Computed values

r2SCAN+rVV10 run on Zr19.1Hf7.8La4.4Si2.7O65.9 glass (remark: a learned potential made the glass; this method failed its lab check; its conductivities tend to be low) finished: Allen–Feldman thermal conductivity κ_AF at T = 600 K = 0.989 W/m-K
r²SCAN run on RbGaH2 (space group Pnma) finished: single-axis rms displacement u_rms (Rb, 0 K) = 0.056 Å, single-axis rms displacement u_rms (Ga, 0 K) = 0.049 Å, single-axis rms displacement u_rms (H, 0 K) = 0.157 Å
r²SCAN run on MgScO(BO3) (space group Pnma, No. 62), at 600 K finished: lattice thermal conductivity along the a axis = 3.3 W/m-K, lattice contribution to the b-axis thermal conductivity = 4.2 W/m-K, c-axis phonon thermal conductivity k_ph = 3.2 W/m-K
r²SCAN run on AuCrS2 (space group R-3m, No. 166) finished: single-axis rms displacement u_rms (Au, 298 K) = 0.125 Å, single-axis rms displacement u_rms (Cr, 298 K) = 0.073 Å, single-axis rms displacement u_rms (S, 298 K) = 0.077 Å
DSH run on BaMg2Si2O7 (space group C2/c, No. 15), +3% biaxial strain in the (001) plane finished: calculated direct gap E_g,dir = 8.599 eV
r²SCAN run on ZrPdSi (space group Pnma, No. 62) (remark: may be too low, without LO-TO splitting) finished: phonon cutoff frequency = 374 1/cm
r2SCAN+rVV10 run on CaTeO3·H2O (space group P21/c, No. 14) finished: formation energy from the elements = -1.77 eV atom⁻¹
BEEF-vdW run on spinel cadmium iron oxide finished: spin magnetic moment μ_S on the iron atom = 3.73 μ_B
r2SCAN + SOC run on Ag3CrO4F (space group P-43m) (remark: The undoped crystal's own electrons and holes change the coefficient by 10 μV/K or more up to 10¹⁸ per cm³ at 900 K, and the second set's often at heavier doping and lower temperature too. Those values hang on the gap, and on giving electrons and holes the same relaxation time. r2SCAN usually makes a gap too narrow. HSE06 gives these bands a gap of 2.45 eV) finished: σ/τ (undoped, 900 K) = 0.0023 ×10¹⁸ per Ω m s
r²SCAN run on Sr3NiGa2 (space group Pnma, No. 62) finished: ρλ product along the least favorable axis = 67.8 ×10⁻¹⁶ Ω m²
r2SCANh run on α-lithium iodate finished: clamped-ion dielectric permittivity ε(∞) = 3.29 [lab value: electronic permittivity = 3.06 (along c, measured optical dielectric tensor)]
r2SCAN with the gap of G0W0@r2SCAN, with independent particles run on KTaN2 (space group I-42d, No. 122), gap: G0W0, wavelength: 248, period: 100, width: 30, height: 150 finished: film refractive index at 248 nm = 2.70, imaginary part of the film's refractive index at 248 nm = 1.62